Scandium (Sc)
Electron affinity: 0.18 eV

Titanium (Ti)
Electron affinity: 0.076 eV

Vanadium (V)
Electron affinity: 0.53 eV

Chromium (Cr)
Electron affinity: 0.68 eV

Manganese (Mn)
Electron affinity: no stable anion

Iron (Fe)
Electron affinity: 0.15 eV